Calculated properties

With r²SCAN with HSE06 band edges, we obtain for gallium on the titanium site (GaTi) in brookite (O2Ti) (growth conditions giving the lowest defect formation energy) a formation energy (charge +2, Fermi level at VBM) of 0.30 eV and a formation energy (charge -1, Fermi level at VBM) of 2.63 eV. With DFT (r2SCAN), we obtain for Ge3Mn2RuSc3 (Amm2, No. 38) an atomic volume of 17 Å^3/atom. With revPBE0+SOC, we obtain for SSn7Te6 (R-3m, No. 166) (same cell size and shape as Pb7STe6) a calculated E_gap of 0.7 eV. With r²SCAN with HSE06 band edges, we obtain for chromium on the tin site (CrSn) in O4SnSr2 (Cmce, No. 64) a ZPL energy for hole capture by the -1 charge state of 2.49 eV, a Franck–Condon shift for hole capture at charge -1 of 0.89 eV, a mean phonon energy ħω for hole capture at q = -1 of 68 meV, a lower-bound estimate of the Huang–Rhys parameter S for hole trapping in charge state -1 of 13.0, a classical activation barrier to radiationless hole capture at a centre of charge -1 of 0.72 eV and an emission peak energy for radiative hole capture in charge state -1 of 1.60 eV. With DFT (r2SCAN), we obtain for CuLaNi (P-6m2, No. 187) a 400–700 nm absorption cross section per volume of a sphere in water in the small-particle limit of 16 μm²/μm³ and a 700–1350 nm absorption cross section per volume of a sphere in water in the small-particle limit of 4.9 μm²/μm³. With r²SCAN shifted to the HSE06 gap, we obtain for Hg2Mo5O16 (P2/c) a static refractive index n(0) of 2.26, an optical dielectric constant of 5.12, a n at 589 nm of 2.38, a zero-frequency electronic birefringence Δn(0) of 0.188, a refractive-index anisotropy at 589 nm of 0.253 and an Abbe number of 14. Calculations on a CdTe (110) (F-43m)/Ge (110) (Fd-3m) stack with r²SCAN+rVV10 with HSE06 band edges yield a valence band lineup (film measured from the substrate) of -1.17 eV and a conduction band lineup (film measured from the substrate) of -0.545 eV. As measured, the interface of Ge with CdTe has a valence band offset of 0.88 eV (Ge's edge is the higher) and a conduction band offset of 0.08 eV (in size, amorphous Ge on cleaved CdTe, photoemission). Calculations on P7Rh12Sr2 (P-3, No. 147) with DFT (r2SCAN) yield a Re(ε) at 633 nm of 2.5 and an ε2 at 633 nm of 23. With r²SCAN with HSE06 band edges, we obtain for silicon on the zirconium site (SiZr) in zircon-type O4SiZr a no. of unpaired electrons for defect charge +3 of 1, a no. of unpaired electrons for defect charge +2 of 0.00, a no. of unpaired electrons for defect charge +1 of 1, a no. of unpaired electrons for defect charge 0 of 0.00, a no. of unpaired electrons for defect charge -1 of 1 and a no. of unpaired electrons for defect charge -2 of 0.00. With DFT (r2SCAN), we obtain for Ga6Rh4Y (P-6m2, No. 187) an yttrium 4d occupation number per atom of 1.9, a mean energy of the filled yttrium 4d states measured from the Fermi level of -2.60 eV, a rhodium 4d occupation number per atom of 8.4, a mean energy of the filled rhodium 4d states measured from the Fermi level of -2.68 eV, a gallium 4s occupation number per atom of 1.1 and a mean energy of the filled gallium 4s states measured from the Fermi level of -6.84 eV. Calculations on As2CaIn2 (P63/mmc, No. 194) with r²SCAN+rVV10 and r²SCAN yield a position of the strongest infrared absorption band of 189 cm⁻¹, an intensity of the strongest IR band of 1086 km/mol, a total IR intensity of 1763 km/mol and a maximum polar LO phonon wavenumber of 233 cm⁻¹. With DFT-PBEsol, we obtain for D019 GaTi3 (P63/mmc, No. 194) a bulk modulus K of 127 GPa. Calculations on AsRu2 (Pnma, No. 62) with r²SCAN+rVV10 yield a formation energy from the elements of -0.1 eV per atom. With DFT (r2SCAN), we obtain for BaClNO3 (Pnma, No. 62) a bulk modulus K of 36 GPa. With hybrid DFT (HSE06), we obtain for AlI3Cl6 (P-1) a calculated direct band gap of 2.52 eV. With r²SCAN+rVV10, against HSE06's band edges, we obtain for an interstitial aluminum atom (Al_i) in CdGaSbTe (R3m, No. 160) an ionization energy of the deepest defect level, measured from the nearer band edge of 0.29 eV. Calculations on Nb4Co2In5 (P2/m) with DFT (r2SCAN) yield a distance between nearest cobalt atoms of 2.54 Å, a dNN(Nb–Co) of 2.54 Å, a dNN(Co–In) of 2.83 Å and a dNN(Nb–In) of 2.95 Å. With vdW-DF2, we obtain for W2TiC3 (I4/mmm) a calculated E_gap of 0.0 eV. With PBE+D3, we obtain for tetragonal KN3 an atomic volume of 16 Å^3/atom. As measured, it has a volume of 16.62 Å³/atom (diffraction). With r²SCAN+D3(BJ)-ATM, we obtain for CaHfNa2Te4 (P2/m, No. 10) ((010) in-plane biaxial strain of +2%) an atomic volume of 31 Å^3/atom. With MN15-L, we obtain for AgC2Li (P-6m2, No. 187) ((0001) in-plane biaxial strain of -3%) a me* of 0.33 m_e. With DFT-PBEsol, we obtain for Cs2Se4U (I4/mmm, No. 139) (remark: without LO-TO splitting) a highest optical phonon frequency at Γ of 237 cm⁻¹. With DFT-PBEsol, we obtain for HfAu (P4/mmm) a DOS near EF (about ±0.2 eV) of 0.990 states/eV per atom, a ⟨vF⟩ of 5.520 10⁵ m/s, an unscreened plasma energy averaged over polarisation directions of 7.072 eV, an in-plane Drude plasma frequency of 7.486 eV, a Drude plasma frequency for light polarized along c of 6.160 eV and a ρ × λ (directional average) of 6.354 10⁻¹⁶ Ω m². Calculations on K3P2Pt (C2/c, No. 15) with r²SCAN+rVV10 yield a potassium 3p occupation number per atom of 6.0, a mean energy of the filled potassium 3p states measured from the Fermi level of -15.19 eV, a platinum 5d occupation number per atom of 9.1, a mean energy of the filled platinum 5d states measured from the Fermi level of -2.84 eV, a phosphorus 3p occupation number per atom of 4.0 and a mean energy of the filled phosphorus 3p states measured from the Fermi level of -3.02 eV.